Task: estimate the r2SCAN+SOC result for BiCu3O2(SeO3)2Br (Pmmn).
Answer: net spin magnetization 0.16 T

Task: estimate the r2SCAN+SOC result for trigonal SrZnMnF6 (P312).
Answer: net spin magnetization 0.44 T

Task: estimate the r2SCAN+SOC result for tetragonal MnPd12Sn3 (P4/mmm).
Answer: net spin magnetization 0.23 T

Task: estimate the r2SCAN+SOC result for tetragonal Ni2CoSb (P4/mmm).
Answer: net spin magnetization 0.45 T

Q: What does r2SCAN+SOC give for cubic ScTaCoRu (F-43m)?
A: The net spin magnetization is 0.20 T.

Task: estimate the r2SCAN+SOC result for Zr4Co3Rh (R-3m).
Answer: net spin magnetization 0.34 T

Task: estimate the r2SCAN+SOC result for rhombohedral LaNiPt2 (R-3m).
Answer: net spin magnetization 0.07 T

Q: What does r2SCAN+SOC give for Rh5Pt7 (C2/m)?
A: The net spin magnetization is 0.39 T.

Q: What does r2SCAN+SOC give for PbMnO(BO3) (Pnma)?
A: The net spin magnetization is 0.53 T.

Task: estimate the r2SCAN+SOC result for tetragonal CoNi12Sb3 (P4/mmm).
Answer: net spin magnetization 0.24 T

Q: What does r2SCAN+SOC give for orthorhombic Mn6CoRu5 (Immm)?
A: The net spin magnetization is 1.46 T.

Task: estimate the r2SCAN+SOC result for Mn4FeGe3 (P-31m).
Answer: net spin magnetization 1.58 T
Experimentally, Mn0.8Fe0.2Ge0.6 (alloy, P63/mcm) has a saturation moment per atom of 1.312 μB (Sucksmith balance).

Q: What does r2SCAN+SOC give for FeCo2 (P-3m1)?
A: The net spin magnetization is 2.30 T.

Task: estimate the r2SCAN+SOC result for ZnMnAlS4 (Imma).
Answer: net spin magnetization 0.37 T

Task: estimate the r2SCAN+SOC result for trigonal PbInMoF6 (P-31c).
Answer: net spin magnetization 0.21 T

Q: What does r2SCAN+SOC give for orthorhombic Ti4Mn3Ir (Pmmm)?
A: The net spin magnetization is 0.17 T.

Task: estimate the r2SCAN+SOC result for orthorhombic CrNiRhIr (Pmm2).
Answer: net spin magnetization 0.14 T

Task: estimate the r2SCAN+SOC result for orthorhombic MnCo5 (Cmmm).
Answer: net spin magnetization 2.20 T

Task: estimate the r2SCAN+SOC result for orthorhombic Fe5Ir (Cmmm).
Answer: net spin magnetization 2.31 T

Task: estimate the r2SCAN+SOC result for rhombohedral Y2Fe4Co13 (R3m).
Answer: net spin magnetization 1.53 T

Task: estimate the r2SCAN+SOC result for monoclinic Fe5Rh (C2/m).
Answer: net spin magnetization 2.34 T

Task: estimate the r2SCAN+SOC result for AgAlCr4Te8 (F-43m).
Answer: net spin magnetization 0.37 T

Task: estimate the r2SCAN+SOC result for rhombohedral LaY3Co8 (R3m).
Answer: net spin magnetization 0.49 T

Q: What does r2SCAN+SOC give for Ni2Pd4Pt3 (C2/m)?
A: The net spin magnetization is 0.38 T.

Q: What does r2SCAN+SOC give for cubic Mg3CoNi2 (Fd-3m)?
A: The net spin magnetization is 0.32 T.

Q: What does r2SCAN+SOC give for tetragonal MoMn2Pt9 (P4/mmm)?
A: The net spin magnetization is 0.69 T.

Q: What does r2SCAN+SOC give for orthorhombic NiPd5Cu2 (Pbam)?
A: The net spin magnetization is 0.21 T.